The (11-1) surface of Cu3TiO4 [P2/m] (ending in O over O and Cu3Ti, from the bulk band edges) was studied in r²SCAN+U, where its surface electron affinity equals 4.3 eV. the LaS(100)/AuSn(10$\bar{1}$0) interface, fit 3 was studied in r²SCAN+rVV10, where its work of separation equals 1.28 J/m², its shortest distance across equals 3.11 Å and its contact potential equals -2.34 eV. Within PBE0, perovskite potassium nickel trifluoride is found to have a formation energy of -2.7 eV per atom. SnRhMg$_{2}$ [P6$_{3}$/mmc] was studied in r2SCAN, where its states at the Fermi level equals 0.33 per eV per atom. Ag$_{2}$Pd$_{3}$Mg [P$\bar{3}$m1] was studied in r2SCAN, where its density of states within about 0.2 eV of the Fermi level equals 0.194 states/eV per atom. K$_{3}$GeO$_{3}$NH$_{2}$ [P$\bar{1}$] was studied in r2SCAN, where its energy above hull equals 0.0 meV/atom, its cohesive energy equals 3.80 eV/atom and its density equals 2.86 g/cm³. Bi$_{2}$La$_{4}$S$_{9}$ [Pnma] was studied in r²SCAN+rVV10 with HSE06 band edges, where its p type limit above valence band equals 0.22 eV and its n type limit below conduction band equals -0.05 eV. boron thiophosphate [I222] was studied in HSE06+D3 (remark: doubtful: it relaxed to a cell whose proportions differ from the given one's by over 8%), where its volume equals 23 Å³ per atom. Experiment gives it a volume of 22.15 Å³/atom (diffraction).